Computed values

With r²SCAN+rVV10, we obtain for a-Ge–Si–Te (23 at.% Ge, 37 at.% Si and 40 at.% Te) (remark: a learned potential made the glass) a harmonic heat capacity (500 K) of 0.308 J/(g K) and a harmonic heat capacity (600 K) of 0.311 J/(g K).
Calculations on Nb3B4(001) on Ru5Si3(010) with r²SCAN+rVV10 yield a work of separation of 4.78 J/m², a shortest distance across of 2.28 Å and a contact potential of -0.705 eV.
Calculations on alpha-Sr2VO4 (I4/mmm) with DFT-r2SCAN yield a density of 5.27 g/cm³, a cohesive energy of 5.85 eV/atom and a states at Fermi level of 0.26 per eV per atom.
With DFT-PBEsol, we obtain for LiZrRhSi (F-43m, cubic) a volume of 14.4 Å³/atom.
With DFT-HSE06, we obtain for Cl on Te's site next to P on Te's site in zinc-blende CdTe (F-43m) (remark: the host may rearrange around Cl_Te–P_Te(+2)) a net spin moment (charge +2) of 0 μB.
With optB86b-vdW, we obtain for Cu2CdSiSTe2Se (Cm) (remark: doubtful: it includes the strain energy of another functional's geometry) an energy of formation of -0.26 eV/atom.
With DFT-HSE06, we obtain for RhPdAs (P-62m) a computed band gap of 0.00 eV.
With PBEsol on HSE06 bands + spin-orbit coupling, we obtain for zinc-blende GaN (F-43m, cubic) ((001) biaxial strain, ε = -1.6%) an electron mobility at 300 K (mean over directions) of 2033 cm²/(V s), an electron mobility at 300 K (in the strained plane, on average) of 2044 cm²/(V s), an electron mobility at 300 K (normal to the strained plane) of 2009 cm²/(V s), a hole mobility at 300 K (mean over directions) of 139.6 cm²/(V s), a hole mobility at 300 K (in the strained plane, on average) of 150.4 cm²/(V s) and a hole mobility at 300 K (normal to the strained plane) of 117.9 cm²/(V s). As measured, unstrained GaN (zincblende, F-43m) has a hole mobility of 350 cm²/(V s) (300 K). As measured, unstrained GaN (β, F-43m) has an electron mobility of 760 cm²/(V s) (300 K, Hall mobility, relatively pure samples).
With r²SCAN+U, we obtain for SrFeRuO6 (P312, trigonal) (at T = 600 K) a lattice thermal conductivity within one 100 nm grain (a) of 3.7 W/(m K), a lattice thermal conductivity within one 100 nm grain (b) of 3.7 W/(m K) and a lattice thermal conductivity within one 100 nm grain (c) of 1.7 W/(m K).
With DFT-r2SCAN, we obtain for ZrTiAg4 (P4/mmm, tetragonal) an absorption of a small sphere in water (400 to 700 nm) of 18 μm²/μm³ and an absorption of a small sphere in water (700 to 1350 nm) of 4.7 μm²/μm³.
Calculations on Ag2In2Sb (P-3m1) with BEEF-vdW (remark: doubtful: it relaxed to a cell whose proportions differ from the given one's by over 8%; without LO-TO splitting) yield a top optical phonon of 101 cm-1.
Calculations on Ba2MnO4 (Pna2_1, orthorhombic) with r²SCAN+U yield a computed least direct gap of 1.45 eV.
With SevenNet-0 (machine-learned potential), we obtain for Ti3Si4C7 (R3m, rhombohedral) a lowest optical phonon at the zone centre (negative if imaginary) of 45.21 cm⁻¹.
Calculations on In7P2As4Sb (R3m) (at 4 GPa) with DFT-r2SCAN yield a change in volume of -5.886 %.
Calculations on BiMg2O2(PO4) (Pnma) with DFT-r2SCAN yield an electron mass (along b) of 0.48 m_e, an electron mass (along c) of 0.94 m_e and an electron mass (along a) of 47 m_e.
With DFT-r2SCAN, we obtain for BaCaPb (Pnma, orthorhombic) a distance to the next valence band of 0.00 eV.
With strained cells' levels (r²SCAN, without spin-orbit coupling), we obtain for Bi4Te5S (R-3m, rhombohedral) (temperature: 600, bands: hse06, carriers: holes, doping: 19) a holes' deformation potential of 4.3 eV.
With DFT-r2SCAN, we obtain for PdCu3 (I4/mmm, tetragonal) a field gradient Vzz (Pd) of 0.54 ×10²¹ V/m², a field gradient's asymmetry (Pd) of 0.00, a quadrupole coupling size (Pd) of 8.62 MHz and a highest NQR line (Pd) of 2.59 MHz.
Calculations on LaMgCuP2 (P3m1) with DFT-r2SCAN yield a rms displacement at 298 K (La, c) of 0.084 Å, a rms displacement at 298 K (La, perpendicular to c) of 0.073 Å, a rms displacement at 298 K (Mg, c) of 0.084 Å, a rms displacement at 298 K (Mg, perpendicular to c) of 0.096 Å, a rms displacement at 298 K (Cu, c) of 0.129 Å and a rms displacement at 298 K (Cu, perpendicular to c) of 0.117 Å.
Calculations on TlRbBi2S4 (C2, monoclinic) with PET-OMAD-S (machine-learned potential) yield a lowest optical phonon at the zone centre (negative if imaginary) of 25.42 cm⁻¹.
With r²SCAN with HSE06 band edges, we obtain for NbSi3 on top of Al2O3 (remark: a learned potential made the glass; doubtful) a hole barrier of 4.335 eV.
With DFT-r2SCAN, we obtain for CaAu3Ni2 (P6/mmm) a bulk modulus of 125 GPa.
Calculations on gamma-AgI with r²SCAN+D3 yield a computed band gap of 1.82 eV. Experiment gives it a band gap of 2.8 eV (zincblende).
Calculations on VW2CN2 (C2, monoclinic) (external pressure of 10 GPa) with DFT-r2SCAN yield a lowest optical phonon at the zone centre (negative if imaginary) of 228.5 cm⁻¹.
With r²SCAN+rVV10, we obtain for the (1-11) surface of NaP15 (P-1) (ending in 3 P over 3 P and 3 P) an outer atoms move out from slab middle (P) of 0.03 Å.
Calculations on the (11-1) face of Fe2O2(TeO3) (P2_1/c, monoclinic) with r²SCAN+U yield a surface energy of 0.76 J/m2.
With r²SCAN+D3(BJ), we obtain for PtTa2Te6 (P-1) a longest distance from Te to its first shell of neighbours of 2.874 Å.
With DFT-HSE06, we obtain for Si on La's site next to Zr on La's site in hexagonal La2O3 (P-3m1) (remark: the host may rearrange around Si_La–Zr_La(-2)) a binding energy (positive if they attract) (Fermi level at the conduction band's bottom) of 0.75 eV.
With HSE12, we obtain for rhombohedral Sb (R-3m, rhombohedral) ((11-20) biaxial strain, ε = -0.5%) (remark: without LO-TO splitting) a top optical phonon of 173 cm-1. Measurements on Sb (R-3m) find a highest zone-centre phonon of 150 cm⁻¹ (at room temperature, by Raman spectroscopy, on crystalline antimony of 99.999% purity).
Calculations on Gd3Si2O6Cl5 (C2/m, monoclinic) with DFT-r2SCAN yield a hole mass (along b) of 4.0 m_e, a hole mass (at 5° from c) of 4.8 m_e and a hole mass (at 5° from the normal to the bc plane) of 17 m_e.
Calculations on TaSeS (R3m, rhombohedral) with r²SCAN+rVV10 yield a reflectance (450 nm) of 31 %, a reflectance (550 nm) of 29 %, a reflectance (633 nm) of 28 % and a reflectance (650 nm) of 28 %.
With r²SCAN+rVV10, we obtain for MgCO3·3H2O (P2_1/c, monoclinic) an energy above hull of 12 meV/atom, a cohesive energy of 4.38 eV/atom and a density of 1.92 g/cm³. In the lab, it shows a density of 1.852 g/cm³ (nesquehonite, measured specific gravity).